{"formula": "CaCr4S8", "sg": "R-3m", "xc": "r2SCAN", "average net Bader charge per Ca atom [e]": 1.56, "average net Bader charge per Cr atom [e]": 1.40, "average net Bader charge per S atom [e]": -0.90}
{"formula": "Cs2RbSrF5", "sg": "Immm", "xc": "r2SCAN", "E above hull [meV per atom]": 74, "cohesive energy [eV atom⁻¹]": 4.17, "crystal density [g/cm³]": 4.02}
{"formula": "Ba2CaAg2S4", "sg": "C2/m", "xc": "r²SCAN+rVV10", "average on-site IFC (Ag) [N/m]": 53, "average on-site IFC (Ba) [N/m]": 72, "average on-site IFC (Ca) [N/m]": 76, "average on-site IFC (S) [N/m]": 83}
{"formula": "CuZr6Sb2", "sg": "P-62m, No. 189", "xc": "r2SCAN", "R at λ = 450 nm [%]": 49, "R at λ = 550 nm [%]": 53, "R at λ = 633 nm [%]": 51, "R at λ = 650 nm [%]": 50}
{"formula": "ordered GeS0.5Te0.5", "sg": "R3m, No. 160", "case": "(11-20) face, 6.0 Å slab", "xc": "revTPSS", "CBM depth below vacuum [eV]": 4.21}
{"formula": "ZrSc6Y", "sg": "P-6m2, No. 187", "xc": "r2SCAN", "bare Drude plasma energy [eV]": 2.43, "minimum unscreened plasma energy over polarizations [eV]": 1.73, "energy of the lowest plasmon mode [eV]": 7.81, "−Re(ε)/Im(ε) at a wavelength of 633 nm": 0.01, "total solar absorptance of an opaque surface [%]": 44, "visible transmittance T_vis at a film thickness of 10 nm [%]": 23}
{"formula": "SnAlAgTe4", "sg": "I-4, No. 82", "case": "absolute temperature 300 K", "xc": "r²SCAN+rVV10", "median mean free path of heat-carrying phonons [nm]": 59, "median v_g of heat-carrying phonons [km s⁻¹]": 1.5, "median phonon lifetime (heat-carrying modes) [ps]": 37}
{"formula": "C10H20Cl3NbO2", "sg": "P-1, No. 2", "xc": "r²SCAN+rVV10 shifted to the HSE06 gap", "n(0)": 1.74, "electronic part of the relative permittivity (ε_el)": 3.03, "refractive index at a wavelength of 589 nm": 1.77, "Δn (long-wavelength limit)": 0.063, "Δn at 589 nm": 0.070, "Abbe's number": 31}
{"formula": "Ba3AlF9", "sg": "Pnma", "case": "Si on Al's site", "xc": "r²SCAN with HSE06 band edges", "E_ZPL (hole capture, initial charge -3) [eV]": 6.84, "E_rel (h⁺ capture at q = -3) [eV]": 1.51, "avg. phonon energy (h⁺ capture at q = -3) [meV]": 38, "HR factor S, lower limit (h⁺ capture, charge state -3)": 40.0, "classical activation energy for non-radiative capture of a hole by the defect with charge -3 [eV]": 4.69, "emission peak energy for radiative hole capture in charge state -3 [eV]": 5.33}
{"formula": "NbZr2CN2", "sg": "I4/mmm, No. 139", "case": "neutral N-on-C antisite defect (N_C), calculated in a cell of 30 atoms", "xc": "r2SCAN", "electronic density of states near the Fermi level (within about 0.4 eV) [states/eV per atom]": 0.306}
{"formula": "MnRhAu", "sg": "P4/nmm", "xc": "MACE-MPA-0 (machine-learned potential)", "remark": "without LO-TO splitting", "ω_max(Γ) [cm⁻¹]": 215}
{"formula": "Au (100) [Fm-3m]/CsHgF3 (100) [Pm-3m] stack", "xc": "r²SCAN+rVV10", "shortest film–substrate distance [Å]": 2.72, "interface dipole potential [eV]": -0.390}
{"formula": "Ti8O13", "sg": "R-3", "xc": "r²SCAN+U", "bulk modulus [GPa]": 162}
{"formula": "InPd2", "sg": "Pnma, No. 62", "xc": "r²SCAN, from the optical spectrum", "intraband plasma energy ħω_p [eV]": 5.29}
{"formula": "SnNi", "sg": "P6_3/mmc, No. 194", "xc": "BLYP", "lowest ω_opt(Γ) (< 0 if imaginary) [cm⁻¹]": 119.9}
{"formula": "Zn4Ba2Ge3Si", "sg": "P-4m2, No. 115", "xc": "r2SCAN", "real permittivity ε′ at 633 nm": 11, "imaginary relative permittivity (2nk) at 633 nm": 19}
{"formula": "TaON", "sg": "C2/m", "xc": "HSE06", "calculated min. direct gap [eV]": 3.66, "calculated band gap in the presence of spin-orbit coupling [eV]": 3.40, "calculated min. direct gap (incl. SOC) [eV]": 3.66, "experiment": "smallest direct gap 2.59 eV (powder, optical), band gap 2.03 eV (powder, optical)"}
{"formula": "Y4Pd12In", "sg": "Im-3m", "xc": "r2SCAN", "PDOS(E_F) of yttrium 4d orbitals per eV per atom of Y": 0.14, "PDOS(E_F) of palladium 4d orbitals per eV per atom of Pd": 0.072, "PDOS(E_F) of indium 5s orbitals per eV per atom of In": 0.043, "PDOS(E_F) of indium 5p orbitals per eV per atom of In": 0.47}
{"formula": "RbSmSe2 (10-14) [R-3m]/Mg2Si (110) [Fm-3m] heterointerface", "xc": "r²SCAN+rVV10 with HSE06 band edges", "remark": "4f levels left out", "valence band step from the substrate to the film [eV]": -2.00, "conduction band step from the substrate to the film [eV]": -0.03}
{"formula": "PdRb3O2", "sg": "P4_12_12, No. 92", "xc": "r²SCANh", "electronic band gap (r2SCANh hybrid meta-GGA) [eV]": 1.22, "E_g,dir − E_g (r2SCANh) [eV]": 0.10}
{"formula": "MgGeP2", "sg": "P-4m2, No. 115", "case": "non-spin-polarized", "xc": "r2SCAN", "volume [Å3/atom]": 21.9}
{"formula": "melanothallite (Cu2OCl2)", "xc": "r2SCAN", "single-crystal elastic constant C11 [GPa]": 48.1, "single-crystal elastic constant C12 [GPa]": 61.7, "single-crystal elastic constant C13 [GPa]": 23.7, "single-crystal elastic constant C22 [GPa]": 94.6, "single-crystal elastic constant C23 [GPa]": 38.4, "single-crystal elastic constant C33 [GPa]": 74.4}
{"formula": "AlIn4As3Sb2", "sg": "Imm2, No. 44", "xc": "r2SCAN", "lowest ω_opt(Γ) (< 0 if imaginary) [cm⁻¹]": 36.21}
{"formula": "P-3m1 MgCl2(0001) on C2/c Ta2O5(100)", "xc": "r²SCAN+rVV10", "work of separation [J m-2]": 0.223, "shortest film–substrate distance [Å]": 3.05, "interface dipole potential [eV]": -0.144}
{"formula": "RbKCs2S2", "sg": "P-4m2, No. 115", "xc": "PBEsol", "orientationally averaged effective hole mass (harmonic average) [m₀]": 2.097, "VRH shear modulus G [GPa]": 6.06, "isotropic Young's modulus in the Voigt–Reuss–Hill (VRH) scheme [GPa]": 16.22, "elastic stiffness constant C11 [GPa]": 24.59, "elastic stiffness constant C12 [GPa]": 15.49}
{"formula": "glassy (TiO2)0.743(Ga2O3)0.074(La2O3)0.069(HfO2)0.114", "xc": "r²SCAN+rVV10", "remark": "a learned potential made the glass", "mass per unit volume [g/cm³]": 5.101, "elastic modulus [GPa]": 123.438, "average cation CN": 5.883, "average bond length [Å]": 2.052, "energy of formation ΔE_f [eV atom⁻¹]": -3.281}
{"formula": "P2TeO7", "sg": "P-1, No. 2", "case": "absolute temperature 600 K", "xc": "r²SCAN+rVV10", "phonon thermal conductivity (κ_ph) [W/m-K]": 1.4, "κ_lat without phonon-isotope scattering [W/m-K]": 1.4, "κ_L at 100 nm grain size [W/m-K]": 1.4, "lattice contribution to the thermal diffusivity [mm²/s]": 0.53, "C_V [MJ/(m³ K)]": 2.73, "heat-capacity-weighted anharmonic linewidth-to-frequency ratio in percent": 6.1}
{"formula": "Pt3CaP", "sg": "I4mm, No. 107", "case": "(100) face, 4.0 Å slab", "xc": "PBEsol", "vacuum work function [eV]": 3.89}
{"formula": "InZrSeS", "sg": "R3m, No. 160", "xc": "r²SCAN+SOC", "volume [Å3/atom]": 24.7}
{"formula": "CuNb5", "sg": "P4/mmm, No. 123", "xc": "r2SCAN", "absorptive part of the interband relative permittivity at 3 eV": 17, "absorptive part of the interband relative permittivity at 5 eV": 15}
{"formula": "C15H14O5S", "sg": "P-1, No. 2", "xc": "r²SCAN+rVV10 shifted to the HSE06 gap", "real part of the refractive index at 589 nm with the electric field 50° off the a axis": 1.58, "real part of the refractive index at 589 nm with the electric field 45° off the a axis": 1.90, "n (λ = 589 nm, E at 33° to c)": 1.96}
{"formula": "Ga4NP2As", "sg": "Cm, No. 8", "case": "-1.2% (001) biaxial strain", "xc": "PBEsol", "remark": "without LO-TO splitting", "ω_max(Γ) [cm⁻¹]": 569}